[PET-OMAD-S (machine-learned potential)] ruthenium, pressurized to 3 GPa: elastic constant C44 = 179.5 GPa, Poisson's ratio (Hill) = 0.255, polycrystalline longitudinal sound velocity = 6.878 km/s, speed of sound (shear waves, polycrystal) = 3.943 km/s, Debye temperature derived from elastic moduli = 551.9 K [experiment: Ru (P63/mmc) at ambient pressure: C44 181 GPa, transverse speed of sound 3.93 km/s (single crystal, 295 K); Ru (hcp, P63/mmc) at ambient pressure: Poisson's ratio 0.25, longitudinal speed of sound 6530 m/s (293 K); Ru (hexagonal, P63/mmc) at ambient pressure: Debye temperature 600 K]
[r²SCAN0] Rb₂LiAlF₆ in Fm-3m: calculated band gap = 11.49 eV
[GGA-PBE] Co₂TiSi in Fm-3m: ρ_calc = 6.77 g/cm3, signed distance to the hull of all other phases (positive above) = -11 meV/atom, cohesion energy = 5.64 eV/atom, D(EF) = 0.25 per eV per atom
[r²SCAN+rVV10] K₂MgSnI₆ in R3: pressure coefficient of the mean refractive index = 41.97 10⁻³ per GPa, maximum stress-optic coefficient = 54.28 per TPa, maximum acousto-optical figure of merit n⁶p²/(ρv³) for longitudinal sound waves = 83.7 10⁻¹⁵ s³/kg, maximum Brillouin figure of merit n⁷p²/(ρv) = 561.5 10⁻⁹ m² s/kg
[r²SCAN] Ti₂Sn in P6₃/mmc: ρ_calc = 6.52 g/cm3, signed distance to the hull of all other phases (positive above) = 14 meV/atom, cohesion energy = 4.58 eV/atom
[GGA-PBEsol] MgHgS₂ in P-4m2, -3% strain applied along the [001] axis: strain averaged over the two transverse directions = 1.207 %
[r²SCAN+D4, averaged at 300 K] GaGe3As in R-3m: mean hole effective mass mh* = 0.30 m0
[HSE] K2NbO3F in I4mm: calculated smallest valence-to-conduction band separation at the same k-point = 3.99 eV
[r²SCAN+rVV10] W2O2Se5 in C2/c, (010) surface: surface formation energy = 0.20 J/m²
[r²SCAN+rVV10] metaarsenic acid in Cm: ρ_calc = 4.32 g/cm3, signed distance to the hull of all other phases (positive above) = 32 meV/atom, cohesion energy = 3.98 eV/atom
[GGA-PBE] gallium arsenide: ρ_calc = 5.07 g/cm3, signed distance to the hull of all other phases (positive above) = -351 meV/atom, cohesion energy = 3.15 eV/atom [experiment: density 5.32 g/cm³ (cubic, 298 K), cohesive energy 146 kcal/mol (ZnS type, atomization enthalpy at 298 K, thermochemical cycle)]
[r²SCAN] TiP-type HfAs: ρ_calc = 10.65 g/cm3, cohesion energy = 5.77 eV/atom, D(EF) = 0.29 per eV per atom